r2SCAN+rVV10 run on Tl2HgCl2F2 [I4/mmm] finished: energy above hull (E_hull) = 11 meV/atom, cohesive energy of the solid = 2.85 eV per atom, volumetric mass density = 7.26 g/cm³, SOC-corrected formation energy = -1.383 eV per atom
GFN1-xTB (tight binding) run on TlGa4AlP6 [P3m1] finished: c44 = 28.67 GPa, ν_VRH = 0.275, vL (polycrystal) = 5.090 km/s, shear sound speed (polycrystalline) = 2.836 km/s, Debye characteristic temperature from elastic data = 327.4 K
r²SCAN run on KGd2Cl4 [C2/m] finished: incompressibility = 31 GPa
the study of a defect (r2SCAN+rVV10, against HSE06's band edges) run on AgGaTeS [Cc], V on Ga's site finished: defect formation energy at mid-gap under the most favorable growth conditions = 1.16 eV
r²SCAN run on Co2FeGa [Fm-3m] finished: calculated energy band gap = 0.00 eV [experiment: band gap = 0 eV (metallic, no gap)]
r²SCAN run on Ba2GaSe3 [C2] finished: ΔHf = -1.69 eV per atom
PBEsol run on YCd2SbO6 [R3] finished: lowest optical-branch frequency at the BZ center (negative for an imaginary mode) = 86.54 cm⁻¹, mean electronic dielectric constant ε∞ = 4.667, direction-averaged n(0) = 2.160, linear birefringence (e-ray index minus o-ray index) = -0.057
r²SCAN run on Au2InGa3 [P-4m2] finished: ρλ along the worst axis = 11.5 ×10⁻¹⁶ Ω m²
HSEsol run on Na2LiBi [P6_3/mmc] finished: calculated energy band gap = 0.48 eV
HSE06 run on Sn2GeSi2 [C2/m], Ga substituting for Ge, 1 in 6 finished: substitutional energy = 0.16 eV
HSE06 + spin-orbit coupling run on Sr3As4 [Fdd2], electron transport finished: thermoelectric power at 600 K and a carrier density of 1e+18 cm⁻³ = -592 μV/K, thermoelectric power at 600 K and a carrier density of 1e+19 cm⁻³ = -398 μV/K, thermoelectric power at 600 K and a carrier density of 1e+20 cm⁻³ = -223 μV/K, thermoelectric power at 600 K and a carrier density of 1e+21 cm⁻³ = -76 μV/K
r²SCAN run on Mg4V2O9 [P-3c1], T = 600 K finished: frequency at which the normalised accumulated lattice thermal conductivity reaches 50% = 97 cm⁻¹, frequency at which the normalised accumulated lattice thermal conductivity reaches 90% = 265 cm⁻¹
PBEsol run on Sr2NbO4 [I4/mmm] finished: mean atomic volume = 14.3 Å³/atom
r2SCAN+rVV10 run on AgSc5Te8 [F-43m] finished: C11 = 63.0 GPa, C12 = 45.9 GPa, C44 = 17.6 GPa
r2SCAN with HSE06 band edges run on DyMoO4Cl [C2/m], Cl on O's site, site 8j at 0.2 0.31 0.15, in the growth that favours it most finished: defect formation enthalpy with the Fermi energy at midgap = 1.03 eV
r²SCAN run on ordered In0.25Ga0.625Al0.125 [P-1] finished: ρλ along the worst axis = 11.2 ×10⁻¹⁶ Ω m²
r²SCAN run on low quartz (SiO2), complex formed by a Cu interstitial defect and C at the O position (remark: the host may rearrange around C_O–Cu_i(-3); C_O–Cu_i(-3) may not be converged) finished: metastable (2-/3-) defect level above the top of the valence band = 5.91 eV
r2SCAN+rVV10 run on 1L-antimonene on a NiSi2(111) electrode (remark: the sheet didn't stay whole) finished: ideal work of separation (unrelaxed) = 1.063 J m-2, interfacial spacing = 2.392 Å, work function Φ of the contact = 4.749 eV, vacuum level change (sheet-covered minus bare surface) = -0.284 eV
r2SCAN+rVV10 run on GaNbSbO5 [P-3m1] finished: magnetization M = 0.00 μB per atom
r²SCAN run on LaAgAl6 [P4/mmm] finished: 450 nm reflectance = 63 %, 550 nm reflectance = 58 %, 633 nm reflectance = 55 %, 650 nm reflectance = 55 %
r²SCAN run on Mg2MnIn3S8 [C2/m] finished: 1D u_rms(Mg) at 0 K = 0.058 Å, 1D u_rms(Mn) at 0 K = 0.048 Å, 1D u_rms(In) at 0 K = 0.041 Å, 1D u_rms(S) at 0 K = 0.052 Å
r2SCAN+rVV10 with HSE06 band edges run on P4/nmm BiOCl(001) on P63/mmc WSe2(0001) finished: valence-band edge of BiOCl above that of WSe2 = -3.14 eV, conduction-band edge of BiOCl above that of WSe2 = -1.20 eV
r²SCAN run on Nb6RuAu [Pm-3] finished: C11 = 387 GPa, C12 = 119 GPa, C44 = 65.4 GPa
r²SCAN run on InHf3F15 [R-3c] finished: electron Fröhlich coupling constant = 5.50, Fröhlich electron-phonon coupling parameter for holes = 16.3, average LO phonon energy = 59 meV